DFT results

compound, symmetry, system, functional, remark, energy of formation [eV per atom], expt.
TeAsBr, #156, -, r²SCAN+D3(BJ), -, -0.34, -
C19H12INO, P21, -, r²SCAN+rVV10, -, 0.04, -
YGdO2S, #156, -, r²SCAN, -, -3.47, -
In7Ni3, #229, -, r²SCAN, -, -0.18, "formation enthalpy -176.9 kJ/mol (298.15 K, experimental value quoted from Schmid)"
Ga2Ni4ZrLa, #187, -, r²SCAN, -, -0.51, -
PtNi4Fe, #65, -, r²SCAN, -, -0.14, -
Tl4Sb2O5, #8, -, r²SCAN, -, -1.02, -
MoHfS4, #6, -, LAK, doubtful: it includes the strain energy of another functional's geometry, -1.13, -
LiNaSi4N6, #144, -, r²SCAN, -, -1.24, -
CsGaTe2, I-42d, -, r²SCAN, -, -0.85, -
(VxNb1−x)2O5 (x = 0.625), #15, chemically disordered alloy, r²SCAN, -, -2.59, -
NiMoFe2Ta2, #12, -, HSE06, doubtful, 0.05, -
SnO (tin(II) oxide), #64, -, optB86b-vdW, -, -1.29, "SnO (tetragonal, P4/nmm): formation enthalpy -286 kJ/mol, or -1.48 eV/atom"
CuAuSe, Pbcm, -, r²SCAN+rVV10, -, -0.10, -
U3CaK4S12, #229, -, r²SCAN+rVV10, -, -1.50, -
InMgY2N, #123, -, r²SCAN, -, -1.01, -
Pd2Ag3, C2/m, -, RPA@r²SCAN, -, -0.08, -
NbBr3 (niobium(III) bromide), #2, -, r²SCAN+rVV10, -, -1.05, -
PuCsCl4, #14, -, r²SCAN+U, -, -2.39, -
ZnGa2SeTe3, C2, -, PET-OMAD-S (machine-learned potential), -, -0.40, -
Ba4Au3Ge20, Pm-3n, -, HSEsol, -, -0.36, -
Al2MgSe4, #166, -, MS1, doubtful: it includes the strain energy of another functional's geometry, -1.05, -
PtTa, #123, -, RPA@PBEsol, doubtful: it includes the strain energy of another functional's geometry, -0.68, -
AmCe4O9, #44, -, r²SCAN+U, -, -3.68, -